First-principles data

According to DFT (r2SCAN), Li10Sc3TeBr17 [I-4c2] has a calculated least direct gap of 2.55 eV.
At the DFT-PBE level, orthorhombic perovskite BaCeO3 [Pnma] shows a calculated least direct gap of 2.20 eV. In the lab, it shows a band gap of 3.2 eV (perovskite).
At the hybrid DFT (HSE06) level, K2NaYBi2 [P-4m2] shows a calculated least direct gap of 1.52 eV.
According to hybrid DFT (HSE06), hexagonal TlI [P6_3/mmc] has a calculated least direct gap of 2.21 eV. As measured, TlI (Cmcm) has a band gap of 2.87 eV (single crystal, 2 K, polarised reflectance).
At the hybrid DFT (HSE06) level, bct-BN shows a calculated least direct gap of 7.34 eV. In experiments on BN (hexagonal (layered), P63/mmc), the smallest direct gap is 6.42 eV (film, 300 K, photocurrent excitation spectroscopy).
According to hybrid DFT (HSE06), trigonal CoBr2Cl2 [P-3m1] has a calculated least direct gap of 1.46 eV.
According to DFT (LDA), rhombohedral BaTiF6 [R-3m] has a calculated least direct gap of 4.71 eV.
At the hybrid DFT (HSE06) level, tetragonal Cu2ZnTiS4 [I-4] shows a calculated least direct gap of 2.21 eV and a density of 3.97 g/cm³.
At the r2SCAN+rVV10 level, monoclinic BiOsO4 [C2/c] shows a calculated least direct gap of 0.67 eV.
At the hybrid DFT (HSE06) level, trigonal Mn5AlTe8 [P3m1] shows a calculated least direct gap of 0.44 eV.
At the hybrid DFT (HSE06) level, orthorhombic CaZn4Se4S [Imm2] shows a calculated least direct gap of 2.35 eV, a density of 4.51 g/cm³ and an energy above competing phases of 108 meV/atom.
At the hybrid DFT (HSE06) level, tetragonal MgSb2As2 [P4_12_12] shows a calculated least direct gap of 1.02 eV.
According to hybrid DFT (HSE06), rhombohedral ordered GaSe0.5S0.5 [R3m] has a calculated least direct gap of 2.22 eV.
At the r2SCAN+rVV10 level, orthorhombic Mn2TlAsTe [Cmcm] shows a calculated least direct gap of 0.90 eV.
At the DFT (r2SCAN) level, triclinic SrRhF7 [P-1] shows a calculated least direct gap of 0.37 eV.
According to hybrid DFT (HSE06), monoclinic Rb2KTlTe4 [Pm] has a calculated least direct gap of 1.53 eV.